DFT results

Calculations on CdFr2Po4Zr [C2] with r2SCAN+rVV10 yield a theoretical density of 6.74 g/cm³ and an energy above the convex hull of competing phases of 14 meV/atom.
With DFT-PBEsol, we obtain for CHfNTi [P3m1] a calculated Eg of 0.0 eV.
With r2SCAN+rVV10, we obtain for TiMnNi2Be4 [I4/mmm] a calculated Eg of 0.0 eV.
Calculations on GaIY [R-3m] with r2SCAN+rVV10 yield a theoretical density of 5.48 g/cm³, an energy above the convex hull of competing phases of -67 meV/atom and a total density of states (TDOS) at EF of 0.20 per eV per atom.
Calculations on CsKCu2O2 [Amm2] with DD-r2SCANH with spin-orbit coupling yield a calculated Eg of 3.1 eV.
Calculations on BIr2Pt5 [P-6m2] with DFT-r2SCAN yield a theoretical density of 20.31 g/cm³, a cohesive energy per atom of 6.17 eV/atom and a total density of states (TDOS) at EF of 1.26 per eV per atom.
With r2SCAN, of the electrons alone, we obtain for Cl4SrTl2 [I4/mmm] a Δn of 0.084 and an optical index n of 1.956.
Calculations on Li3MgPtAu3 [R-3m] with DFT-r2SCAN yield a formation enthalpy of -0.6 eV/atom.
Calculations on CrNiSi [Cmcm] with DFT-r2SCAN yield a shear modulus of 115 GPa and a Young modulus of 282 GPa.
Calculations on Al2KLiSb2 [P-6m2] with r2SCAN+rVV10 yield a theoretical density of 3.47 g/cm³, an energy above the convex hull of competing phases of 60 meV/atom and a cohesive energy per atom of 3.02 eV/atom.
With DFT-r2SCAN, we obtain for BaCaLaH7 [P3m1] a formation enthalpy of -0.6 eV/atom.
Calculations on Rh2Sn [Pnma] with DFT-r2SCAN yield a cell volume per atom of 16 Å^3/atom. Experiment gives it a volume of 15.94 Å³/atom (diffraction).
Calculations on a sheet of α-GeSe [Pnma] (3L) with rev-vdW-DF2 (remark: doubtful) yield a cleavage energy Ecl of 0.5 J m-2.
With r2SCAN+rVV10, from the optical spectrum, we obtain for F7Zn3 [Pmmm] a free-carrier plasma energy of 2.25 eV.
With DFT-r2SCAN, we obtain for AlInNa2Te4 [I-4] a formation enthalpy of -0.8 eV/atom.
With DFT-PBE, we obtain for ordered NaI0.75Cl0.25 [Pm-3m] a bulk modulus B of 17 GPa.
Calculations on GaAs, doped with 10^20.58 cm⁻³ Be, grown at 900 °C with anion share 0.6 with r2SCAN (remark: in holes, at the solubility limit) yield a log10 of the doping limit in cm⁻³ of 20.77.
With DFT-r2SCAN, we obtain for B2CuO4 [I-42d] a formation enthalpy of -2.1 eV/atom.
Calculations on LiLaSe2 [I41/amd] with r2SCAN+rVV10 yield a magnetization M of 0.0 μB/atom.
With r2SCAN+D4, we obtain for C2H4N3S2Cl [P-1] a formation enthalpy of -0.2 eV/atom.
With DFT-r2SCAN, we obtain for LiP3S2 [P21/m] a theoretical density of 2.15 g/cm³, an energy above the convex hull of competing phases of 255 meV/atom and a cohesive energy per atom of 3.23 eV/atom.
Calculations on PbS2Sn [R-3m] with PET-OMAD-S (machine-learned potential) yield a cell volume per atom of 25 Å^3/atom.
With r2SCAN+rVV10, we obtain for P-AuBr a theoretical density of 8.45 g/cm³, an energy above the convex hull of competing phases of 8 meV/atom and a cohesive energy per atom of 2.75 eV/atom. Measurements on AuBr (phase not stated) find a density of 7.9 g/cm³ and a cohesive energy of 122.3 kcal/mol (298 K).
With DFT-HSE06, we obtain for BiNaNi2O6 [P312] a calculated minimum direct band gap of 2.50 eV.
Calculations on BiCsSe2 [C2/c] with DFT-PBE yield a formation enthalpy of -0.8 eV/atom.
With r2SCAN+U, we obtain for CoF3He [I41/a] a calculated Eg of 2.3 eV.
With DFT-r2SCAN, we obtain for C3Co5La2 [P4/mbm] a magnetization M of 0.5 μB/atom.
With DFT-r2SCAN, we obtain for TcO3·H2O [Cm] a theoretical density of 3.65 g/cm³, an energy above the convex hull of competing phases of 73 meV/atom and a cohesive energy per atom of 4.40 eV/atom.
Calculations on Cu3Lu5NiY [P4mm] with DFT-r2SCAN yield a cell volume per atom of 21 Å^3/atom.
Calculations on CaCu2S2 [P-3m1] with r2SCAN+rVV10 yield a magnetization M of 0.0 μB/atom.
With DFT-PBEsol, we obtain for N3Ta2W [P-62m] a bulk modulus B of 338 GPa.
Calculations on TiRuTe [F-43m] (temperature: 300) with Boltzmann equation in PET-MAD, on a structure that the potential relaxed and DFT didn't yield a mean phonon thermal conductivity κph at 300 K from the Peierls-Boltzmann equation with a learned interatomic potential of 18.60 W/(m·K), a lattice thermal conductivity along the most conductive direction at 300 K from the Boltzmann transport equation with a machine-learned potential of 18.60 W/(m·K), a MLIP-BTE phonon thermal conductivity at 300 K, minimised over all directions of 18.6 W/(m·K), a max-to-min anisotropy ratio of the phonon thermal conductivity at 300 K from BTE calculations with a machine-learned force field of 1.00, a directionally averaged lattice thermal conductivity κL of the isotopically pure crystal at 300 K from the phonon BTE with an ML potential of 19.78 W/(m·K) and a mean relative phonon linewidth at 300 K (BTE, machine-learning potential) of 0.3 %.